Simulation summary

r²SCAN+U predicts that MoVGa2O6 (C2/c) has a rigidity modulus of 50.2 GPa, a modulus of elasticity in tension of 136 GPa, a Poisson's ratio (μ) of 0.35, a calculated density of 5.14 g/cm³, a K of 144 GPa and a universal anisotropy index (5G_V/G_R + K_V/K_R − 6) of 0.87.
r²SCAN+rVV10 predicts that Cs2PdI2Br4 (I4/mmm) has a rigidity modulus of 8.2 GPa, a modulus of elasticity in tension of 21.5 GPa, a Poisson's ratio (μ) of 0.31, a calculated density of 4.99 g/cm³, a K of 18.3 GPa and a universal anisotropy index (5G_V/G_R + K_V/K_R − 6) of 4.2.
DFT-r2SCAN predicts that MgLuF5 (P21/c) has a rigidity modulus of 26 GPa and a modulus of elasticity in tension of 69 GPa.
r²SCAN+rVV10 gives VCr3GaTe8 (R3m) a rigidity modulus of 21.3 GPa, a modulus of elasticity in tension of 55.2 GPa, a Poisson's ratio (μ) of 0.30, a calculated density of 6.20 g/cm³, a K of 45.0 GPa and a universal anisotropy index (5G_V/G_R + K_V/K_R − 6) of 0.40.
DFT-r2SCAN predicts that Au7Mn (Fm-3m) has a rigidity modulus of 17.8 GPa, a modulus of elasticity in tension of 51.4 GPa, a Poisson's ratio (μ) of 0.44, a calculated density of 17.1 g/cm³, a K of 144 GPa and a universal anisotropy index (5G_V/G_R + K_V/K_R − 6) of 0.97.
r²SCAN+rVV10 predicts that LiSb2Te4 (R-3m) has a rigidity modulus of 17 GPa and a modulus of elasticity in tension of 42 GPa.
DFT-r2SCAN predicts that Ba3Zn4 (Immm) has a rigidity modulus of 6 GPa and a modulus of elasticity in tension of 16 GPa.
Experimentally, Ga2ZnO4 (Fd-3m) has a Young's modulus of 227 GPa (polycrystal). DFT-r2SCAN predicts that Ga2ZnO4 (R-3) has a rigidity modulus of 35 GPa and a modulus of elasticity in tension of 96 GPa.
DFT-r2SCAN predicts that Al4Au3La (P4/mmm) has a rigidity modulus of 40.0 GPa, a modulus of elasticity in tension of 107 GPa, a Poisson's ratio (μ) of 0.33, a calculated density of 8.74 g/cm³, a K of 108 GPa and a universal anisotropy index (5G_V/G_R + K_V/K_R − 6) of 0.28.
DFT-r2SCAN predicts that Al8Hf3Sc (R3m) has a rigidity modulus of 101 GPa, a modulus of elasticity in tension of 237 GPa, a Poisson's ratio (μ) of 0.17, a calculated density of 6.38 g/cm³, a K of 120 GPa and a universal anisotropy index (5G_V/G_R + K_V/K_R − 6) of 0.03.
DFT-r2SCAN predicts that Th3Cr2N6 (I4/mmm) has a rigidity modulus of 125 GPa and a modulus of elasticity in tension of 313 GPa.
DFT-r2SCAN gives GaNbZrC (P-6m2) a rigidity modulus of 99.1 GPa, a modulus of elasticity in tension of 247 GPa, a Poisson's ratio (μ) of 0.25, a calculated density of 7.09 g/cm³, a K of 163 GPa and a universal anisotropy index (5G_V/G_R + K_V/K_R − 6) of 0.12.
DFT-r2SCAN predicts that Ni3Zn2Sb (P-3m1) has a rigidity modulus of 36.6 GPa, a modulus of elasticity in tension of 102 GPa, a Poisson's ratio (μ) of 0.39, a calculated density of 9.16 g/cm³, a K of 153 GPa and a universal anisotropy index (5G_V/G_R + K_V/K_R − 6) of 5.4.
DFT-r2SCAN predicts that GaTi5Sb2 (I4/mcm) has a rigidity modulus of 74 GPa and a modulus of elasticity in tension of 186 GPa.
DFT-r2SCAN predicts that MoSc7B24O48 (P1) has a rigidity modulus of 27 GPa and a modulus of elasticity in tension of 68 GPa.
DFT-r2SCAN gives W3TaRu4Ba8O24 (Pm-3m) a rigidity modulus of 87 GPa and a modulus of elasticity in tension of 223 GPa.